| formula | space group | case | experiment | theory | remark | total magnetic moment per atom [μB/atom] |
|---|---|---|---|---|---|---|
| Y3ThBi4 | Cmmm | - | - | r²SCAN+rVV10 | - | 0.00 |
| NbCo₂ | No. 194 | -1.5% [0001] uniaxial strain | - | HISS | - | 1.53 |
| CrNiP | No. 62 | - | saturation moment per atom = 0.272 μB (polycrystal, 4.2 K, SQUID magnetometry) | HSE06 | not the ground state | 1.00 |
| CoRuGa2 | Fm-3m | - | - | r²SCAN | - | 0.00 |
| Li₂Cd₂Ti | No. 83 | - | - | LDA (VWN) | - | 0.24 |
| Ga2ZrO5 | Pnma | - | - | r²SCAN | - | 0.00 |
| Pu2Rh3Si | R-3m | - | - | r²SCAN | - | 0.00 |
| HP-Bi₂O₃ | - | - | - | HSE06 | - | 0.00 |
| Sr(N₃)₂ | No. 70 | - | - | PBE0 | - | 0.00 |
| Ba₄Sb₂O | No. 107 | - | - | r²SCAN+rVV10 | - | 0.00 |
| ZrVI₆ | No. 162 | - | - | HSE06+SOC | not the ground state | 0.38 |
| CsK₂Yb(PO₄)₂ | No. 164 | - | - | r²SCAN | - | 0.07 |
| Cd₂CoBr₆ | No. 162 | - | - | r²SCAN+U+rVV10 | - | 0.00 |
| Cs₂Cu₃ZrF₁₂ | No. 166 | - | - | r²SCAN | - | 0.06 |
| Cs₂NbI₄F₂ | No. 139 | - | - | r²SCAN+rVV10 | - | 0.00 |
| KRuF6 | R-3 | - | - | AM05 | doubtful: it relaxed to a cell whose proportions differ from the given one's by over 8% | 0.38 |
| NiAu | P4/nmm | at 4 GPa | - | LDA | - | 0.21 |
| TlMnPuCl6 | P-31c | - | - | r²SCAN+U | - | 0.00 |
| Mg₂FeGa₃ | No. 194 | - | - | PBEsol+SOC | - | 0.15 |
| Pt₃Se₄ | No. 12 | - | - | r²SCAN+D4 | - | 0.00 |
| YInSe₃ | No. 160 | - | - | optB86b-vdW | - | 0.00 |
| MnFe₂Pt₃ | No. 123 | - | - | r²SCAN | not the ground state | 1.98 |
| Y₁₂Ni₆Au | No. 204 | - | - | r²SCAN | - | 0.16 |
| Cs₂EuSnCl₆ | No. 225 | - | - | r²SCAN+rVV10 | - | 0.70 |
| Rh₃Co₅ | No. 25 | - | - | BEEF-vdW | - | 1.29 |
| YMnAl | No. 62 | - | - | r²SCAN | - | 0.00 |
| KTa8C4Se8 | P-3m1 | - | - | r²SCAN | - | 0.00 |
| Lu₆FeSb₂ | No. 189 | - | - | r²SCAN | - | 0.10 |
| PbRhF₆ | No. 148 | same cell size and shape as SnRhF₆ | - | BEEF-vdW | - | 0.12 |
| Ra₂CaCu₂HgO₆ | No. 123 | - | - | r²SCAN | - | 0.00 |
| Pt₂Se | No. 2 | - | - | r²SCAN+rVV10 | - | 0.00 |
| Ni₂PtZn | No. 139 | - | - | r²SCAN | - | 0.34 |